First-principles data

L12 Pd3Sn (Pm-3m) by PBEsol (remark: doubtful: differences from other cells or methods may come from unequal k-meshes, smearings or other settings) → linear CTE α$_{avg}$ (300 K) 12.02 10⁻⁶/K, Grüneisen parameter at 300 K 2.552, isobaric heat capacity at 300 K 98.76 J/(mol K), third-law entropy at 298.15 K 151.24 J/(mol K); vs experiment: linear thermal expansion coefficient 12.8 10⁻⁶/K (293 K)
ordered Cs$_{0.25}$Rb$_{0.75}$H (Pm-3m) by PET-OMAD-S (machine-learned potential) (remark: doubtful) → linear CTE α$_{avg}$ (300 K) 44.56 10⁻⁶/K, Grüneisen parameter at 300 K 1.008, isobaric heat capacity at 300 K 40.88 J/(mol K), third-law entropy at 298.15 K 68.10 J/(mol K)
B1 HfC, under an applied pressure of 8 GPa by PET-OMAD-S (machine-learned potential) → linear CTE α$_{avg}$ (300 K) 5.190 10⁻⁶/K, Grüneisen parameter at 300 K 1.574, isobaric heat capacity at 300 K 37.86 J/(mol K), third-law entropy at 298.15 K 40.00 J/(mol K); vs experiment: HfC (Fm-3m) at ambient pressure: heat capacity 36.2 J/(mol K) (ceramic), standard entropy 40.1 J/(mol K) (298 K); HfC (cubic, Fm-3m) at ambient pressure: linear thermal expansion coefficient 6.4 10⁻⁶/K (298 to 1273 K)
KH (Fm-3m) by PBE (remark: doubtful) → linear CTE α$_{avg}$ (300 K) 37.29 10⁻⁶/K, Grüneisen parameter at 300 K 1.164, isobaric heat capacity at 300 K 39.52 J/(mol K), third-law entropy at 298.15 K 51.04 J/(mol K); vs experiment: linear thermal expansion coefficient 39 10⁻⁶/K (293 to 673 K), heat capacity 38 J/(mol K) (298 K)
D03 TaW$_3$ by PBEsol → linear CTE α$_{avg}$ (300 K) 4.509 10⁻⁶/K, Grüneisen parameter at 300 K 1.626, isobaric heat capacity at 300 K 96.40 J/(mol K), third-law entropy at 298.15 K 131.24 J/(mol K)
TaTiAl$_6$ (Cmmm) by PBEsol → linear CTE α$_{avg}$ (300 K) 9.397 10⁻⁶/K, Grüneisen parameter at 300 K 1.506, isobaric heat capacity at 300 K 178.96 J/(mol K), third-law entropy at 298.15 K 185.52 J/(mol K)
zinc-blende ZnSe by PBEsol → linear CTE α$_{avg}$ (300 K) 7.147 10⁻⁶/K, Grüneisen parameter at 300 K 0.800, isobaric heat capacity at 300 K 47.54 J/(mol K), third-law entropy at 298.15 K 72.52 J/(mol K); vs experiment: linear thermal expansion coefficient 7.8 10⁻⁶/K (polycrystal, CVD), Grüneisen parameter 0 (zincblende, low-temperature limit, from thermal expansion), heat capacity 49 J/(mol K) (polycrystal, CVD), standard entropy 72.12 J/(mol K) (298 K, from fit to measured heat capacities, calorimetry)
cubic PbF$_2$ by PBEsol → linear CTE α$_{avg}$ (300 K) 25.41 10⁻⁶/K, Grüneisen parameter at 300 K 2.573, isobaric heat capacity at 300 K 75.00 J/(mol K), third-law entropy at 298.15 K 110.52 J/(mol K); vs experiment: linear thermal expansion coefficient 29 10⁻⁶/K (cubic, single crystal), Grüneisen parameter 0.8 (fluorite, low-temperature limit), heat capacity 74.266 J/(mol K) (β, 298.15 K), standard entropy 114.43 J/(mol K) (beta)
body-centered cubic Na, under an applied pressure of 4 GPa by LDA → linear CTE α$_{avg}$ (300 K) 22.86 10⁻⁶/K, Grüneisen parameter at 300 K 0.978, isobaric heat capacity at 300 K 24.89 J/(mol K), third-law entropy at 298.15 K 40.88 J/(mol K); vs experiment: Na (Im-3m) at ambient pressure: heat capacity 28.41 J/(mol K) (298 K), standard entropy 51.3 J/(mol K) (298.15 K, evaluated compilation); Na (bcc, Im-3m) at ambient pressure: linear thermal expansion coefficient 72 10⁻⁶/K (273 to 373 K), Grüneisen parameter 1.25
Mg$_3$PbS$_4$ (Pm-3m) by PET-OMAD-S (machine-learned potential) → linear CTE α$_{avg}$ (300 K) 21.53 10⁻⁶/K, Grüneisen parameter at 300 K 2.237, isobaric heat capacity at 300 K 195.36 J/(mol K), third-law entropy at 298.15 K 262.88 J/(mol K)
Hf$_2$VB$_6$ (R-3m) by PET-OMAD-S (machine-learned potential) → linear CTE α$_{avg}$ (300 K) 6.741 10⁻⁶/K, Grüneisen parameter at 300 K 1.631, isobaric heat capacity at 300 K 146.79 J/(mol K), third-law entropy at 298.15 K 122.13 J/(mol K)
Al3InSb4 (P-43m) by PET-OMAD-S (machine-learned potential) → linear CTE α$_{avg}$ (300 K) 8.334 10⁻⁶/K, Grüneisen parameter at 300 K 0.953, isobaric heat capacity at 300 K 186.56 J/(mol K), third-law entropy at 298.15 K 285.36 J/(mol K)
B2 HfRu (Pm-3m) by PET-OMAD-S (machine-learned potential) → linear CTE α$_{avg}$ (300 K) 6.734 10⁻⁶/K, Grüneisen parameter at 300 K 1.659, isobaric heat capacity at 300 K 47.98 J/(mol K), third-law entropy at 298.15 K 68.00 J/(mol K)
NaInS$_2$ (C2/m) by PBEsol → linear CTE α$_{avg}$ (300 K) 18.32 10⁻⁶/K, Grüneisen parameter at 300 K 1.476, isobaric heat capacity at 300 K 95.72 J/(mol K), third-law entropy at 298.15 K 130.24 J/(mol K)
antifluorite Na$_2$S by PET-OMAD-S (machine-learned potential) → linear CTE α$_{avg}$ (300 K) 32.15 10⁻⁶/K, Grüneisen parameter at 300 K 1.609, isobaric heat capacity at 300 K 73.98 J/(mol K), third-law entropy at 298.15 K 97.59 J/(mol K); vs experiment: heat capacity 82.8 J/(mol K) (298 K), standard entropy 98 J/(mol K) (298 K)
HfSiS (P4/nmm) by PET-OMAD-S (machine-learned potential) → linear CTE α$_{avg}$ (300 K) 7.724 10⁻⁶/K, Grüneisen parameter at 300 K 1.395, isobaric heat capacity at 300 K 66.93 J/(mol K), third-law entropy at 298.15 K 77.04 J/(mol K)